DFT results

crystal & symmetry & functional & bulk modulus [GPa] & measured \\
\hline
La₄O₄(O₂)₃ & C2/m, no. 12 & r²SCAN & 61 & - \\
MnNbS₅ & P2₁/m, no. 11 & r2SCAN+rVV10 & 35 & - \\
CaLa₂PdPt₂Sn₃ & Amm2, no. 38 & r²SCAN & 92 & - \\
Na₃Li(SO₄)₂·6H₂O & R3c, no. 161 & revPBE+D3 & 31 & - \\
C22H36MnN6O12 & P-1 & r2SCAN+rVV10 & 18 & - \\
Y₄Mn₃Al₅ & P6̄m2, no. 187 & r²SCAN & 72 & - \\
TlFeF₄ & C2/c, no. 15 & r2SCAN+U & 37 & - \\
BaPt₅₀ & I4/m, no. 87 & r²SCAN & 240 & - \\
Hf₂TaMn₃ & P6₃/mmc, no. 194 & r²SCAN & 108 & - \\
La₂NiPd & P2₁/m, no. 11 & r²SCAN & 65 & - \\
CrNiIr & P2₁/m, no. 11 & r²SCAN & 218 & - \\
NaLiPuCl₆ & P3̄1c, no. 163 & r2SCAN+rVV10 & 22 & - \\
InGa4S7 & Pmn21 & r2SCAN+rVV10 & 28 & - \\
Ce₃Ni₆Si₂ & Im3̄m, no. 229 & r²SCAN & 107 & - \\
C₉H₆O & P2₁2₁2₁, no. 19 & r2SCAN+rVV10 & 13 & - \\
uranyl selenite (UO₂(SeO₃)) & P2₁/m, no. 11 & r2SCAN+D4 & 32 & - \\
strontium dialuminate (SrAl₄O₇) & Pmn2₁, no. 31 & r²SCAN & 44 & - \\
Y3GeN & Cmcm & r²SCAN & 94 & - \\
Zn₇S₂Se₃Te₂ & R3m, no. 160 & GGA-PBEsol & 62 & - \\
Hf₃Ni₂Pd₂As₄ & Pm, no. 6 & r²SCAN & 142 & - \\
K₂CoCr₄O₁₄·2H₂O & P1̄, no. 2 & r2SCAN+U & 27 & - \\
PrNiB₄ & I4/mmm, no. 139 & r²SCAN & 188 & - \\
BeZnSi2Sb3P & P1 & PET-OMat-S (machine-learned potential) & 61 & - \\
PdCu3Au & C2/c & r²SCAN & 166 & - \\
MgWFe₄ & F4̄3m, no. 216 & r²SCAN & 153 & - \\
Pt₆Zn₅In & Immm, no. 71 & r²SCAN & 190 & - \\
PtInGe & C2/m & r²SCAN & 114 & - \\
zircon (ZrSiO₄) & - & r2SCANh & 233 & bulk modulus 227 GPa (zircon, tetragonal, single crystal, high-pressure single-crystal XRD) \\
LuInB₂O₆ & R3̄, no. 148 & MACE-MPA-0 (machine-learned potential) & 143 & - \\
Ti6AuSb & Pm-3 & r²SCAN & 129 & - \\
ZnHg₄SSeTe₃ & Cm, no. 8 & MACE-MPA-0 (machine-learned potential) & 36 & - \\
B-type terbium(III) oxide & - & r²SCAN & 157 & bulk modulus 133 GPa (powder, synchrotron XRD) \\